Benchmark for wurtzite CdSe

Lattice constant a. Calculations give 4.344 Å with rev-vdW-DF2, 4.319 Å with r2SCAN+D3(BJ), 4.445 Å with RPBE, 4.383 Å with DFT-PBE, 4.348 Å with hybrid DFT (HSE06), 4.343 Å with DFT (r2SCAN), 4.347 Å with PBE0, 4.317 Å with r2SCAN+rVV10, 4.351 Å with revTPSS, 4.356 Å with r2SCAN-L, 4.408 Å with LAK, 4.307 Å with DFT-PBEsol, 4.253 Å with DFT (LDA) and 4.322 Å with MS2. Measurements give 6.05 Å and 4.299 Å (wurtzite).

Cohesive energy. Calculations give 2.611 eV/atom with AFQMC, 2.42 eV/atom with RPA, on the r2SCAN+rVV10 structure, 2.31 eV/atom with DFT-PBE, 2.61 eV/atom with AFQMC, on the r2SCAN+rVV10 structure, 2.74 eV/atom with r2SCAN+rVV10, 2.56 eV/atom with DFT (r2SCAN), 2.55 eV/atom with diffusion Monte Carlo, on the r2SCAN+rVV10 structure and 2.42 eV/atom with the RPA on formation and cohesion (on r2SCAN's orbitals). Measurements give 108.8 kcal/mol, or 2.359 eV per atom, 2.46 eV per atom (Born-Haber cycle) and 484 kJ/mol, or 2.51 eV per atom (heats of formation).

Formation energy. Calculations give -0.569 eV/atom with rVV10, -0.619 eV/atom with revPBE+D3, -0.594 eV/atom with optB88-vdW, -0.627 eV/atom with BEEF-vdW, -0.559 eV/atom with vdW-DF3-opt2, -0.665 eV/atom with OFR2, -0.622 eV/atom with DFT-PBE, -0.539 eV/atom with DFT (LDA), -0.729 eV/atom with HSEsol, -0.559 eV/atom with DFT-PBEsol, -0.764 eV/atom with DFT (r2SCAN), -0.76 eV/atom with hybrid DFT (HSE06), -0.602 eV/atom with TPSS and -0.74 eV/atom with PET-MAD-S 1.6+D3(BJ) (machine-learned potential). In the lab it is -146.8 kJ/mol, or -0.7607 eV/atom (formation enthalpy, α, 298.15 K, Knudsen/torsion effusion).

Young's modulus. Calculations give 42.83 GPa with DFT (LDA), 38.8 GPa with revPBE, 44.4 GPa with r2SCAN0, 31.74 GPa with SevenNet-0+D3(BJ) (machine-learned potential), 39.7 GPa with MS2, 40.69 GPa with DFT (r2SCAN), 40.9 GPa with HSE06+D3, 36.4 GPa with vdW-DF-cx, 44.2 GPa with PBE0, 43.9 GPa with hybrid DFT (HSE06), 40.1 GPa with r2SCAN+D4, 40.31 GPa with PW91, 35.98 GPa with PBE+D3 and 39.74 GPa with DFT-PBE. Experiment gives 50 GPa, 42 GPa and 41 GPa (polycrystal, 298 K).

Lattice thermal conductivity at 300 K. Calculations give 8.212 W/(m K) with DFT (r2SCAN), 6.72 W/(m K) with Boltzmann equation in r2SCAN, 5.3 W/(m K) with r2SCAN+rVV10, 7.599 W/(m K) with DFT-PBEsol, 7.801 W/(m K) with PET-OMAD-S (machine-learned potential), 5.28 W/(m K) with Boltzmann equation in r2SCAN+rVV10, 7.392 W/(m K) with PET-OMat-S+D3(BJ) (machine-learned potential), 8.493 W/(m K) with PET-OMat-S (machine-learned potential), 6.084 W/(m K) with PET-OMAD-S+D3(BJ) (machine-learned potential), 7.361 W/(m K) with PET-MAD-S 1.6 (machine-learned potential) and 6.675 W/(m K) with PET-MAD-S 1.6+D3(BJ) (machine-learned potential). In the lab it is 9 W/(m K) (thermal conductivity, 300 K, approximate) and 7.498 W/(m K) (thermal conductivity, 295 K, photopyroelectric diffusivity and effusivity).

Heat capacity at 300 K. Calculations give 48.2 J/(K mol CdSe) with r2SCAN+rVV10, 48.24 J/(K mol CdSe) with DFT (r2SCAN), 48.24 J/(K mol CdSe) with PET-OMAD-S (machine-learned potential) and 48.18 J/(K mol CdSe) with DFT-PBEsol. Measurements give 49.4 J/(mol K) (heat capacity, 298 K, experimental value quoted from handbooks) and 48.8 J/(mol K) (heat capacity, wurtzite, 298 K).

Melting point. Calculations give 1387 K with DFT (r2SCAN). Measurements give 1258 °C, or 1531 K (hexagonal), 1250 °C, or 1523 K and 1512 K (hexagonal, point group 6mm, single crystal).

Longitudinal speed of sound. Calculations give 3.494 km/s with PBE+D3(BJ), 3.612 km/s with DFT (r2SCAN), 3.429 km/s with SevenNet-l3i5 (machine-learned potential), 3.432 km/s with SevenNet-l3i5+D3(BJ) (machine-learned potential), 3.485 km/s with DFT-PBE, 3.633 km/s with hybrid DFT (HSE06), 3.528 km/s with PET-OMAD-S (machine-learned potential), 3.598 km/s with r2SCAN+SOC, 3.6 km/s with r2SCAN+rVV10, 3.45 km/s with SevenNet-0+D3(BJ) (machine-learned potential), 3.687 km/s with DFT (LDA), 3.607 km/s with r2SCAN+D3(BJ), 3.421 km/s with BLYP and 3.576 km/s with DFT-PBEsol. Measurements give 3.57 km/s (single crystal, low temperature, resonant Brillouin scattering) and 3.86 km/s (300 K).

C13. Calculations give 25.5 GPa with RPBE, 34.6 GPa with rev-vdW-DF2, 35.4 GPa with PBE0, 25.84 GPa with MACE-MPA-0 (machine-learned potential), 25.4 GPa with vdW-DF2, 37.22 GPa with PET-OMAD-S (machine-learned potential), 31.16 GPa with DFT-PBE, 37.3 GPa with DFT (r2SCAN), 30.69 GPa with PBE+SOC, 28.4 GPa with BEEF-vdW, 38 GPa with DFT-PBEsol, 37.3 GPa with vdW-DF-cx, 35 GPa with hybrid DFT (HSE06) and 38.2 GPa with revPBE+D3. In the lab it is 39.3 GPa (single crystal, 298 K) and 39.26 GPa (wurtzite, single crystal, 298 K, adiabatic).

Pressure slope of the gap. Calculations give 43.1 meV/GPa with r2SCAN+rVV10. In the lab it is 50 meV/GPa (direct gap).